{"formula": "C22H18N4O2", "sg": "P-1", "xc": "r2SCAN+rVV10", "energy above hull [meV/atom]": 214, "cohesive energy [eV/atom]": 5.21, "density [g/cm³]": 1.46}
{"formula": "AgBiSe3", "sg": "Cmcm", "xc": "r2SCAN+rVV10", "field gradient Vzz (Ag) [×10²¹ V/m²]": -6.79, "field gradient's asymmetry (Ag)": 0.08, "field gradient Vzz (Bi) [×10²¹ V/m²]": -21.1, "field gradient's asymmetry (Bi)": 0.01, "quadrupole coupling size (Bi) [MHz]": 215, "highest NQR line (Bi) [MHz]": 35.8}
{"formula": "In3ScO6", "sg": "R-3", "case": "+5.4% shear strain between [11-20] and [0001]", "xc": "DFT-PBEsol", "electron effective mass [electron masses]": 0.25}
{"formula": "MgSnO3", "sg": "R3c", "case": "neutral Sn vacancy, Sn-rich", "xc": "DFT (r2SCAN)", "formation energy [eV]": 11.07}
{"formula": "MgZr5Ru4", "sg": "P4/mmm", "xc": "DFT (r2SCAN)", "hydrostatic bulk modulus [GPa]": 125}
{"formula": "Sr2NiF6", "sg": "P42/mnm", "xc": "r2SCAN+U", "gap slope with pressure [meV/GPa]": 4.9, "calculated gap slope with log volume [eV]": -0.36, "calculated least direct gap slope with log volume [eV]": -0.94, "log moment slope with log volume": -0.02, "hydrostatic bulk modulus [GPa]": 73.5}
{"formula": "Ba2Ge", "sg": "Pnma", "case": "Ge_{i} defect, at the chemical potential limit most favorable to the defect", "xc": "r2SCAN with HSE06 band edges", "remark": "further charges may be stable", "formation energy with Fermi level in mid gap [eV]": 1.30}
{"formula": "Ge3Si2C", "sg": "Cm", "xc": "PET-OMAD-S (machine-learned potential)", "formation energy [eV per atom]": 0.23}
{"formula": "KSi2P3", "sg": "C2/c", "case": "structure relaxed at the r²SCAN level", "xc": "DD-r2SCANH", "calculated band gap [eV]": 1.94}
{"formula": "Ba2P", "sg": "Pnnm", "xc": "r2SCAN+rVV10", "field gradient Vzz (Ba) [×10²¹ V/m²]": -17.1, "field gradient's asymmetry (Ba)": 0.90, "quadrupole coupling size (Ba) [MHz]": 97.8, "highest NQR line (Ba) [MHz]": 55.1, "field gradient Vzz (P) [×10²¹ V/m²]": -1.46, "field gradient's asymmetry (P)": 0.46}
{"formula": "Ba3Ca5", "sg": "P4mm", "xc": "DFT (r2SCAN)", "volume [Å³ per atom]": 51.3}
{"formula": "Sr3BiO5", "sg": "P1", "xc": "DFT (r2SCAN)", "density [g/cm³]": 5.95, "energy above competing phases [meV/atom]": 19, "cohesive energy [eV/atom]": 4.86}
{"formula": "BeTe (110)/MgS (100) stack", "xc": "r2SCAN+rVV10", "work of separation [J/m²]": 0.211, "shortest distance across [Å]": 2.17, "interface dipole [eV]": 0.764}
{"formula": "CsCoGe2O6", "sg": "P-31m", "xc": "r2SCAN+U", "shear modulus [GPa]": 38, "Young's modulus [GPa]": 98}
{"formula": "zinc-blende ZnS", "case": "Si–vacancy pair moving on the Zn sublattice, net charge 0", "xc": "hybrid DFT (HSE06)", "migration barrier (in all three dimensions) [eV]": 2.32, "top of the highest hop in which the guest moves [eV]": 2.32}
{"formula": "Mg2Rh3Si", "sg": "Cmmm", "xc": "DFT (r2SCAN)", "volume [Å³ per atom]": 13.8}
{"formula": "Pt7AuO15F", "sg": "P31", "xc": "B3LYP", "formation energy [eV per atom]": -0.39}
{"formula": "C6H10Ag2I2N2S2", "sg": "P-1", "xc": "r2SCAN+rVV10", "volume [Å³ per atom]": 13.3, "experimental value": "volume = 13.98 Å³/atom (293 K, diffraction)"}
{"formula": "SrMgRh2Ga2", "sg": "P-3m1", "xc": "DFT (r2SCAN)", "elastic constant (C11) [GPa]": 162, "elastic constant (C12) [GPa]": 68.2, "elastic constant (C13) [GPa]": 39.9, "elastic constant (C33) [GPa]": 106, "elastic constant (C44) [GPa]": 37.4, "elastic constant (C14) [GPa]": 15.0}
{"formula": "Gd2Co2Hg", "sg": "Cmmm", "xc": "DFT (r2SCAN)", "quadrupole coupling size (Co) [MHz]": 34.0, "highest NQR line (Co) [MHz]": 7.27}
{"formula": "YAgSSe", "sg": "Cmm2", "case": "+2.25% uniaxial strain along [010], other dimensions held", "xc": "DFT (r2SCAN)", "mean distance to the nearest neighbour [Å]": 2.701, "shortest distance from Ag to its first shell of neighbours [Å]": 2.674, "longest distance from Ag to its first shell of neighbours [Å]": 2.689}
{"formula": "Cu3ZnMn4O12", "sg": "Im-3", "xc": "r2SCAN+U", "energy above hull [meV/atom]": 83, "density [g/cm³]": 6.03}
{"formula": "Ni", "sg": "Fm-3m", "case": "at 300 K", "xc": "DFT (r2SCAN)", "remark": "metallic, and in good metals electrons carry most of the heat; the lattice part leaves out scattering by electrons, so may be too high", "electronic thermal conductivity by Wiedemann Franz at 300 K (PBEsol) [W/(m K)]": 430, "lattice thermal conductivity [W/(m K)]": 41, "isotopically pure lattice thermal conductivity [W/(m K)]": 52, "lattice thermal conductivity in 100 nm grains [W/(m K)]": 32, "lattice thermal diffusivity [mm²/s]": 11, "isochoric heat capacity [MJ/(m³ K)]": 3.60, "heat capacity weighted anharmonic linewidth percent of frequency": 0.57, "experimental value": "thermal conductivity = 90.7 W/(m K) (300 K)"}
{"formula": "MnRhVO6", "sg": "P-31c", "xc": "r2SCAN+U", "field gradient Vzz (V) [×10²¹ V/m²]": -2.56, "field gradient's asymmetry (V)": 0.00, "quadrupole coupling size (V) [MHz]": 3.22, "highest NQR line (V) [MHz]": 0.691, "field gradient Vzz (O) [×10²¹ V/m²]": -9.51, "field gradient's asymmetry (O)": 0.77}
{"formula": "CaBi2O6", "sg": "P-31m", "xc": "r2SCAN+rVV10", "formation energy [eV per atom]": -1.54}
{"formula": "CaYbAt4", "sg": "P2/m", "xc": "r2SCAN+rVV10", "electrons per atom (filled shells, Yb 5d)": 1.5, "band centre from the valence band top (filled shells, Yb 5d) [eV]": -6.42, "electrons per atom (filled shells, Yb 4f)": 14, "band centre from the valence band top (filled shells, Yb 4f) [eV]": -0.07, "electrons per atom (filled shells, At 6p)": 5.4, "band centre from the valence band top (filled shells, At 6p) [eV]": -4.04}
{"formula": "RbReCl4", "sg": "Cmcm", "xc": "hybrid DFT (HSE06)", "calculated least direct gap [eV]": 1.67, "calculated band gap with spin-orbit coupling [eV]": 1.63, "calculated least direct gap with spin-orbit coupling [eV]": 1.66}
{"formula": "BiPO4", "sg": "P21/m", "xc": "DFT (r2SCAN)", "strongest Raman line [cm-1]": 230, "strongest Raman line percent of area": 54, "strongest Raman line efficiency [×10⁻⁹ per cm per sr]": 590, "total Raman efficiency [×10⁻⁹ per cm per sr]": 1100, "mean electronic permittivity": 3.79}
{"formula": "Pt2AuZn3", "sg": "P4/mmm", "xc": "DFT-PBEsol", "lowest optical phonon at the zone centre (negative if imaginary) [cm⁻¹]": 46.17}
{"formula": "2H-AgCoO2", "sg": "P63/mmc", "case": "(10-11) surface, ending in half a plane of Co over O", "xc": "r2SCAN+U", "calculated gap at face [eV]": 1.02}
{"formula": "YNi3Rh2", "sg": "Cmmm", "xc": "DFT (r2SCAN)", "resistivity times mean free path along worst axis [×10⁻¹⁶ Ω m²]": 11.4}
{"formula": "rhombohedral AgSbTe2", "xc": "r2SCAN + spin-orbit coupling", "remark": "The undoped crystal's own electrons and holes change the coefficient by 10 μV/K or more up to 10²¹ per cm³ at 300 K, up to 10²¹ at 600 K and up to 10²¹ at 900 K, and the second set's often at heavier doping and lower temperature too. Those values hang on the overlap, and on giving electrons and holes the same relaxation time. r2SCAN can close a real gap. HSE06 gives these bands no gap", "undoped Seebeck coefficient (300 K) [μV/K]": 21, "undoped Seebeck coefficient (600 K) [μV/K]": 23, "undoped Seebeck coefficient (900 K) [μV/K]": 16}